At the r²SCAN+rVV10 level, Sr6Te5 (No. 12) shows a mean Sr Bader volume of 23.4 Å^3 and a mean Te Bader volume of 54.0 Å^3.

According to DFT-PBEsol, SbB3O6 (C2) has a static dielectric constant ε_0 of 8.9.

According to DFT-r2SCAN, Zr3NbC4 (Cmmm) has a shear elastic modulus of 191 GPa and an elastic modulus (E) of 456 GPa.

At the r²SCAN+U level, hexagonal U3O8 (no spin) shows a mean atomic volume of 15.1 Å³ per atom. Measurements on U3O8 (C222) find a volume of 15.08 Å³/atom (diffraction).

At the DFT-r2SCAN level, the (10-10) facet of GaTi4N3 (No. 194) shows a non-dissociative N2 adsorption energy with the r2SCAN functional of -0.82 eV.

According to DFT-r2SCAN, half-Heusler ErNiSb (No. 216) has an Er 5d orbital occupancy per atom of 2.3, a barycentre of the filled part of the Er 5d band referenced to the valence band edge E_v of -2.76 eV, a Ni 3d orbital occupancy per atom of 8.9, a barycentre of the filled part of the Ni 3d band referenced to the valence band edge E_v of -1.89 eV, a Sb 5s orbital occupancy per atom of 1.5 and a barycentre of the filled part of the Sb 5s band referenced to the valence band edge E_v of -10.06 eV.

At the r²SCAN+rVV10 level, Ta3SeI4Br3 (No. 156) shows a distance to the convex hull of 0.0 meV/atom, a crystal binding energy relative to isolated atoms of 4.27 eV/atom, a density of 7.16 g/cm^3 and a SOC-corrected formation energy of -0.801 eV/atom.

According to DFT-r2SCAN, PtSnS (No. 29) has a high-frequency edge of the phonon DOS of 332 cm-1, a centroid of the phonon DOS of 188 cm-1, a Debye temp. (from avg. phonon frequency) of 361 K, a width of the largest phonon bandgap of 20 cm-1, a zero-point energy of 35.0 meV/atom and a constant-volume specific heat capacity at 298 K of 0.200 J/(g K).